Simulation summary

When PrRhGe (Pnma) is calculated with DFT-r2SCAN, the volume is 20.3 A^3/atom. When wurtzite CdS (P63mc) is calculated with r2SCAN+rVV10, the cohesive energy per atom is 2.99 eV per atom. Experimentally, it has a cohesive energy of 2.84 eV per atom (heats of formation). We ran DFT-r2SCAN on Ba2ZnGe2OS6 (P-421m) (at 300 K) and found that its median phonon MFP for thermal transport is 62 nm, its median v_g of heat-carrying phonons is 2.1 km/s and its median τ of heat-carrying phonons is 26 ps. We ran r2SCAN with HSE06 band edges on Cr on top of AlGaAs₂(110) (remark: this method failed a lab check: a barrier's change between two contacts on one III–V crystal; this method failed a lab check: a barrier's change between two nitrides or other such compounds on Si or Ge) and found that its n-SBH is 0.519 eV and its p-SBH is 1.22 eV. We ran DFT-r2SCAN on Cs₂F₅KSZr (I4mm) and found that its bulk modulus K is 23 GPa. We ran r2SCAN with spin–orbit coupling on Ac2CdCl8 (C2/m) and found that its spin-orbit-induced spin splitting in the valence band is 0.00 meV, its valence-band spin-splitting constant is 0.00 eV Å, its conduction-band spin splitting Δ_c is 0.00 meV and its conduction-band spin-splitting coefficient α is 0.00 eV Å. We ran DFT-r2SCAN on LaNiRhGaP (P4/nmm) and found that its 4d-projected electron count per Rh site in the occupied bands is 8.3, its DOS-weighted average of E − E_F over occupied Rh 4d states is -3.25 eV, its 4s-projected electron count per Ga site in the occupied bands is 1.1, its DOS-weighted average of E − E_F over occupied Ga 4s states is -6.45 eV, its 4p-projected electron count per Ga site in the occupied bands is 2.3 and its DOS-weighted average of E − E_F over occupied Ga 4p states is -2.94 eV. We ran AM05 on WAlO4 (Cmmm) and found that its density of electronic states g(E) within roughly 0.4 eV on either side of the Fermi level is 0.199 states/eV per atom. When BiCaPd₆ (P4/mmm) is calculated with DFT-r2SCAN, the elastic stiffness C11 is 167 GPa, the elastic stiffness C12 is 102 GPa, the elastic stiffness C13 is 108 GPa, the elastic stiffness C33 is 162 GPa, the elastic stiffness C44 is 60.6 GPa and the elastic stiffness C66 is 49.7 GPa. When Fe₆P₄Ti (P6̄m2) is calculated with r2SCAN with spin–orbit coupling, the Ti orbital moment for magnetization along the c axis is -0.005 Bohr magnetons and the orbital moment of Ti for a-axis magnetisation is -0.003 Bohr magnetons. When Y7ScO12 (C2/c) (at 300 K) is calculated with DFT-r2SCAN, the median phonon MFP for thermal transport is 100 nm, the median v_g of heat-carrying phonons is 3.4 km/s and the median τ of heat-carrying phonons is 20 ps. We ran r2SCAN+rVV10 on β-zirconium nitride bromide (at 600 kelvin) and found that its frequency ω at which the normalized cumulative κ_L of 100 nm grains reaches 50% is 90 cm⁻¹ and its frequency ω at which the normalized cumulative κ_L of 100 nm grains reaches 90% is 214 cm⁻¹. When Au₄Ca₃Ga₂In₂ (P3̄m1) is calculated with DFT-r2SCAN, the Re(ε) at 633 nm is -2.1 and the imaginary relative permittivity (2nk) at 633 nm is 18. When Ba₂SSe₃Si (P2₁/m) is calculated with r2SCAN+rVV10, the energy above hull (E_hull) is 27 meV atom⁻¹, the cohesive energy of the solid is 4.67 eV per atom and the ρ is 4.63 g/cm^3. We ran r2SCAN with HSE06's shift on amorphous In₀.₈₇Sn₀.₁₃O₁.₅₇ (remark: a learned potential made the glass) and found that its n at 633 nm is 2.153. We ran DFT-r2SCAN on BaIn₉Pt₂ (P6/mmm) and found that its theoretical band gap with SOC is 0.00 eV. When BaAgSF (P4/nmm) is calculated with DFT-r2SCAN, the ρ is 5.83 g/cm^3, the energy above the lowest-energy combination of other phases is -31 meV atom⁻¹ and the cohesive energy of the solid is 4.46 eV per atom. We ran DFT-r2SCAN on Bi5O2S5 (C2/m) and found that its formation energy per atom is -0.54 eV per atom. When NiRuScZn (Pmmm) is calculated with DFT-r2SCAN, the formation energy per atom is -0.38 eV per atom. We ran DFT-r2SCAN on FMgO (C2/m) and found that its volume is 9.8 A^3/atom. We ran r2SCAN+rVV10 on NaBiSnB₁₂C₇N₁₂H₁₆ (P1) and found that its theoretical E_gap is 0.48 eV. We ran DFT-r2SCAN on KPO3 (P21/c) and found that its volume is 15.9 A^3/atom. Measurements on it find a volume of 15.87 Å³/atom (diffraction). When a neutral Ra vacancy in Ra2Sn (Fm-3m) (24-atom cell) is calculated with DFT-PBEsol, the density of electronic states g(E) within roughly 0.4 eV on either side of the Fermi level is 0.800 states/eV per atom. When MgO₆PtY₂ (P2₁/c) is calculated with DFT-r2SCAN, the elastic stiffness C44 is 93.8 GPa, the elastic stiffness C55 is 63.4 GPa, the elastic stiffness C66 is 100 GPa, the elastic stiffness C15 is -6.9 GPa, the elastic stiffness C25 is -8.1 GPa and the elastic stiffness C35 is 17.5 GPa. We ran DFT-r2SCAN on GaLaSiY (Amm2) and found that its La 5d partial density of states at the Fermi level per eV per La atom is 0.71, its La 4f partial density of states at the Fermi level per eV per La atom is 0.055, its Y 4d partial density of states at the Fermi level per eV per Y atom is 0.78, its Ga 4s partial density of states at the Fermi level per eV per Ga atom is 0.017, its Ga 4p partial density of states at the Fermi level per eV per Ga atom is 0.26 and its Si 3p partial density of states at the Fermi level per eV per Si atom is 0.11. When Fe₂Ir₂YZr (Imm2) is calculated with DFT-r2SCAN, the formation energy per atom is -0.58 eV per atom. We ran DFT-r2SCAN on AgF₅Sc (Immm) and found that its average Bader volume of Ag is 16.1 Å³, its average Bader volume of Sc is 8.0 Å³ and its average Bader volume of F is 16.2 Å³. We ran r2SCAN+rVV10 on C7H4N2O2Se (P21) and found that its 2p-projected electron count per N site in the occupied bands is 2.7, its N 2p-band center vs. VBM (occupied states) is -4.89 eV, its 4p-projected electron count per Se site in the occupied bands is 3.6 and its Se 4p-band center vs. VBM (occupied states) is -3.22 eV. We ran DFT-r2SCAN on ZnO (zinc monoxide) (P6₃mc) (remark: signs depend on the cell's orientation) and found that its piezoelectric modulus e15 is -0.50 C m⁻², its piezoelectric modulus e31 is -0.57 C m⁻² and its piezoelectric modulus e33 is 1.12 C m⁻². We ran PET-OMat-S (machine-learned potential) on N₄ScZr₃ (Cmmm) and found that its lowest zone-center optical phonon frequency (negative if imaginary) is 156.1 cm⁻¹. We ran DFT-HSE06 on AlCuTi₂ (P4/mmm) (fixed Ti₂AlAg cell) and found that its density of electronic states g(E) within roughly 0.2 eV on either side of the Fermi level is 0.441 states/eV per atom, its spin polarization around the Fermi energy is 16.98 % and its maximum site-projected spin moment is 0.883 Bohr magnetons. We ran r2SCAN with hybrid band edges on a-La₀.₈Ti₀.₂O₁.₆/InGaAs₂ (remark: a learned potential made the glass; this method failed its lab check) and found that its conduction band offset (La₀.₈Ti₀.₂O₁.₆ relative to InGaAs₂) is 2.928 eV and its valence band offset (barrier for holes) is 2.005 eV.